Calculated properties

| crystal | space group | case | experiment | theory | remark | result |
|---|---|---|---|---|---|---|
| AcZnSbO5 | C2/c, no. 15 | - | - | r2SCAN | - | principal component of the electric field gradient at the zinc site 3.89 ×10²¹ V/m²; η of the EFG at Zn 0.10; abs(C_Q) for Zn 11.5 MHz; highest nuclear quadrupole resonance frequency of zinc 3.44 MHz; principal component of the electric field gradient at the actinium site 58.9 ×10²¹ V/m²; η of the EFG at Ac 0.25 |
| Ga4Al2P3As3 | Pm, no. 6 | +3.6% uniaxial strain along [100], other dimensions held | - | PBEsol | doubtful | CBM effective mass 0.18 m_0 |
| alpha-tetraphosphorus heptasulfide | - | - | - | r2SCAN+rVV10 | - | average volume per atom 23.8 Å³ per atom |
| NaTa3O8 | Ibam, no. 72 | - | - | r2SCAN | - | average QTAIM charge of Na 0.90 e; average QTAIM charge of Ta 3.05 e; average QTAIM charge of O -1.26 e |
| La2NCl2F | Ibam, no. 72 | - | - | HSE06 | - | computed energy band gap 3.74 eV |
| Dy2B4C | Immm | - | - | r2SCAN | - | CIELAB lightness L* 70; color coordinate a* 9; b* 3; C* 9 |
| Ra2Cu2VF12 | P-1, no. 2 | - | - | r2SCAN+U | - | heat of formation -3.07 eV atom⁻¹ |
| 2H-aluminium nitride | - | Li_Al-Y_Al complex | - | HSE06 | - | complex binding energy (E_F at midgap, isolated defects minus complex) 0.18 eV; complex binding energy (E_F at the CBM, isolated defects minus complex) 0.18 eV; complex binding energy (neutral defects, isolated defects minus complex) 0.32 eV |
| Bi-doped type-A CoSi2/Si(111) interface (Bi on Si site) | - | 1.95×10¹⁴ per cm² | - | r2SCAN | the contact is strongly strained; an idealized interface; this method failed its lab check | relative energy E_rel on an interior Si lattice site (main interface site taken as zero) 0.49 eV; E(Si site, 6th atomic layer of Si) − E(main interface site) 0.41 eV; energy at the substitutional site in the third Si atomic layer relative to the main interface site 0.17 eV; energy for Si-site substitution in the second atomic layer of Si with respect to the main interfacial site 0.06 eV; E(Si site, 1st atomic layer of Si) − E(main interface site) 0.00 eV; ΔE (substituting for Si in bulk CoSi2, relative to the main interface site) 1.65 eV |
| aluminum orthoniobate | Pbcn, no. 60 | at 600 K | - | r2SCAN | - | median mean free path of heat-carrying phonons 3.7 nm; median phonon group velocity (heat-carrying modes) 3.6 km/s; median heat-carrier lifetime 1.0 ps |
| NaBaRhH6 | F-43m | - | - | r2SCAN | - | principal component of the electric field gradient at the sodium site 0.00 ×10²¹ V/m²; principal component of the electric field gradient at the barium site 0.00 ×10²¹ V/m²; principal component of the electric field gradient at the rhodium site 0.00 ×10²¹ V/m²; principal component of the electric field gradient at the hydrogen site 1.00 ×10²¹ V/m²; η of the EFG at H 0.21; abs(C_Q) for H 0.069 MHz |
| BiAlTeCl4 | I-4, no. 82 | - | - | HSE06, with r2SCAN's spin-orbit correction | - | computed absorber energy bandgap (E_g) in the photodiode 1.49 eV |
| Ru2CoCu (11-20) | P-6m2, no. 187 | 5.2 Å film | - | PBEsol | - | surface energy per unit area 2.94 J m⁻² |
| LiBa3US6 | R-3c, no. 167 | - | - | r2SCAN+rVV10 | - | electron density-of-states effective mass 7.4 m_0; effective density of states for electrons at room temperature 5e+20 cm⁻³; energy of the next same-spin conduction band above the lowest conduction band 0.00 eV; effective hole mass for density of states calculations 25 m_0; effective density of states in the valence band at room temperature 3.1e+21 cm⁻³; energy offset ΔE to the next same-spin valence band 0.47 eV |
| AgWSbO6 | P-31c, no. 163 | at 600 K | - | r2SCAN | - | median mean free path of heat-carrying phonons 2.9 nm; median phonon group velocity (heat-carrying modes) 2.2 km/s; median heat-carrier lifetime 1.7 ps |
| Cu3GeN | Pm-3m, no. 221 | - | - | PBEsol | - | Poisson's ratio (Hill) 0.414; longitudinal sound speed in the polycrystalline material 4.892 km/s; v_t (polycrystal) 1.873 km/s; θ_D from the mean sound velocity 274.9 K |
| YIr6B5 | C2/m | - | - | r2SCAN | - | nearest-neighbour B–B distance 1.79 Å; shortest Ir–B bond length 2.00 Å; shortest Y–B bond length 3.01 Å |
| Zr3MnFe8 | R3m, no. 160 | - | - | r2SCAN | - | D(E_F) 0.40 per eV per atom |
| InPS4 | I-4, no. 82 | - | refractive index = 2.3784 (at 577 nm, in the basal plane) | HSE06+BSE | - | E_B of the lowest-lying direct exciton 0.352 eV; n_BSE(589 nm) 2.566 |
| bcc elemental lithium | - | - | C11 = 13.42 GPa (bcc, single crystal, 298 K, adiabatic), C12 = 11.44 GPa (bcc, single crystal, 298 K), C44 = 9.6 GPa (single crystal) | r2SCAN | - | second-order elastic constant C11 14.3 GPa; second-order elastic constant C12 12.4 GPa; second-order elastic constant C44 11.1 GPa |
| FrTi2Br7 | P21/m | - | - | r2SCAN+U+rVV10 | - | net magnetization 0.00 μB/atom |
| Rh2PdZn4 | I4/mmm | - | - | r2SCAN | metallic, and in good metals electrons carry most of the heat | B/G 2.17; speed of longitudinal sound waves 5.22 km/s; shear-wave speed c_s 2.79 km/s; v_m 3.11 km/s; Θ_D 377 K; amorphous limit of the lattice thermal conductivity 0.99 W/(m K) |
| Sr2ZnRuO6 | P2_1/c, no. 14 | 99Ru Mössbauer spectrum | - | r2SCAN | - | isomer shift (IS) at the Ru site relative to Ru metal 0.29 mm/s; signed quadrupole coupling constant (QCC) of Ru -0.09 mm/s; principal component of the electric field gradient at the ruthenium site -1.15 ×10²¹ V/m²; η of the EFG at Ru 0.21 |
| SrBi2O4 | R-3m | - | - | HSE06 | - | computed monolayer band gap 3.87 eV |
| Pt2PdAl | Fmmm | - | - | r2SCAN | - | modulus of elasticity in shear 64.7 GPa; elastic modulus 177 GPa; Poisson's coefficient ν 0.36; volumetric mass density 14.8 g/cc; bulk modulus under hydrostatic loading 215 GPa; Ranganathan–Ostoja-Starzewski anisotropy index 1.1 |
| Cs2Zn2S3 | C2/m, no. 12 | - | - | r2SCAN+rVV10 shifted to the HSE06 gap | - | energy at which direct absorption first reaches 1 per micrometre 3.24 eV; computed absorption onset relative to the band gap 0.19 eV; energy at which direct absorption first reaches 10 per micrometre 4.34 eV; direct absorption coefficient at 589 nm 0.00 per μm; ideal PCE at 0.5 μm absorber thickness (direct transitions only) 2.7 % |
| Rb3SbTe3 | R3m, no. 160 | - | - | LDA | - | average volume per atom 38.5 Å³ per atom |
| alpha-cadmium(II) chromate | - | at 300 K | - | r2SCAN | - | κ_L 3.8 W/(m K); lattice thermal conductivity κ_pure of isotopically pure material 3.8 W/(m K); lattice thermal conductivity at a grain size of 100 nm 2.6 W/(m K); lattice thermal diffusivity α_L 1.8 mm²/s; constant-volume heat capacity 2.14 MJ/(m³ K); heat-capacity-weighted anharmonic phonon linewidth as a percentage of frequency 3.3 |
| CuCrZrS4 | Imma, no. 74 | - | - | r2SCAN | - | shortest Cu–S bond length 2.28 Å; shortest Cr–S bond length 2.45 Å; shortest Zr–S bond length 2.55 Å |
| Ni5Al3 | Im-3m, no. 229 | - | - | HSE06 | - | lowest ω_opt(Γ) (< 0 if imaginary) -44.54 cm-1 |
| Sr3PbNiO6 | R-3c, no. 167 | at 300 K | - | r2SCAN+U | - | κ_L 4.4 W/(m K); lattice thermal conductivity κ_pure of isotopically pure material 4.4 W/(m K); lattice thermal conductivity at a grain size of 100 nm 3.1 W/(m K); lattice thermal diffusivity α_L 1.8 mm²/s; constant-volume heat capacity 2.52 MJ/(m³ K); heat-capacity-weighted anharmonic phonon linewidth as a percentage of frequency 2.4 |
| LuIr3B2 | P6/mmm, no. 191 | neutral point defect Va_B, 36-atom cell | - | PBEsol | - | N(E) within ~0.4 eV of E_F 0.365 states/eV per atom |